The measured electron affinity of chlorine (Cl) is 3.61 eV.

What is the electron affinity of argon (Ar)? It is zero or negative, since the atom doesn't bind an extra electron.

Tables give the electron affinity of potassium (K) as 0.50 eV.

The electron affinity of the calcium (Ca) atom is 0.025 eV.

Scandium (Sc) has an electron affinity of 0.18 eV.

Tables give the electron affinity of titanium (Ti) as 0.076 eV.